Formula & Symmetry & Case & Method & Atomic volume [Å3/atom] & measured \\
\hline
Al2In2Sb3N & Cmm2 & - & DFT-LDA & 24.9 & - \\
β-ZnC$_{2}$O$_{4}$ & - & - & r2SCAN+D4 & 10.2 & - \\
CuIr$_{3}$ & Pm$\bar{3}$m, No. 221 & - & PET-OMAD-S (machine-learned potential) & 13.6 & - \\
NaCu$_{2}$ & P6/mmm, No. 191 & - & DFT (PBEsol) & 14.8 & - \\
Pr2Pt4P3 & I-4m2 & - & r2SCAN meta-GGA & 18.5 & - \\
Er$_{2}$Ni$_{2}$Pb & Cmmm, No. 65 & - & r2SCAN meta-GGA & 20.1 & - \\
beta-cristobalite SiO$_{2}$ & I$\bar{4}$2d, No. 122 & +1.5% biaxial strain in the (001) plane & non-SCC DFTB (tight binding) & 14.4 & unstrained SiO2 (P3221): volume = 12.55 Å³/atom (diffraction) \\
Ba$_{2}$LuBiO$_{6}$ & Fm$\bar{3}$m, No. 225 & - & r2SCANh & 15.4 & - \\
Ge$_{3}$Si & P3m1, No. 156 & -3% biaxial strain in the (0001) plane & Tersoff (force field) & 20.9 & - \\
SrV$_{8}$O$_{20}$ & P2, No. 3 & - & r2SCAN+U & 13.7 & - \\
Fe$_{5}$Al$_{4}$ & I4/mmm, No. 139 & no spin & r2SCAN meta-GGA & 11.9 & - \\
SnBr$_{2}$Cl$_{4}$ & C222, No. 21 & - & DFT (PBE) & 46.3 & - \\